Crystal & Space group & Case & observed & Method & Average volume per atom [Å^3/atom] \\
\hline
AlK3O3 & C2/m, monoclinic & - & - & r2SCAN & 17.1 \\
CBr2Se4 & Pna21, orthorhombic & under uniaxial strain of +0.75% in the [010] direction & unstrained CBr2Se4 (Pna21): volume = 26.82 Å³/atom (diffraction) & HSE06+D3 & 29.0 \\
BiMgBeO6As & P21/c, monoclinic & - & - & HSE06 & 11.6 \\
TaPb2ScO6 & Amm2, orthorhombic & - & - & r2SCAN & 13.8 \\
GaNi4Y & P-6m2, hexagonal & - & - & r2SCAN & 13.9 \\
Ti6Ni7Ga16 & Fm-3m & - & - & r2SCAN & 14.0 \\
Sr3Al8 & Immm & - & - & r2SCAN & 24.9 \\
Ga2CaS3Se & P1, triclinic & - & - & HSE06 & 24.9 \\
ZnTiZr4 & P4/mmm, tetragonal & - & - & PBEsol & 19.9 \\
HgF2 & P-3m1, trigonal & - & HgF2 (Fm-3m): volume = 14.17 Å³/atom (diffraction) & r2SCAN+D4 & 14.5 \\
WY2O6 & C2/m, monoclinic & - & WY2O6 (P212121): volume = 12.98 Å³/atom (diffraction) & PBEsol & 12.9 \\
Al2Au2Ba & I4/mmm, tetragonal & under an applied pressure of 0.5 GPa & - & PBEsol & 22.7 \\
Mo2Sb2O11 & R-3m, rhombohedral & - & - & r2SCAN+rVV10 & 15.0 \\
Pd3CrSr2As4 & P-4m2, tetragonal & - & - & r2SCAN & 20.1 \\
BiAu4Ag4 & I4/mmm, tetragonal & - & - & r2SCAN & 18.7 \\
SrBaH2N2 & Amm2, orthorhombic & - & - & r2SCAN & 16.7 \\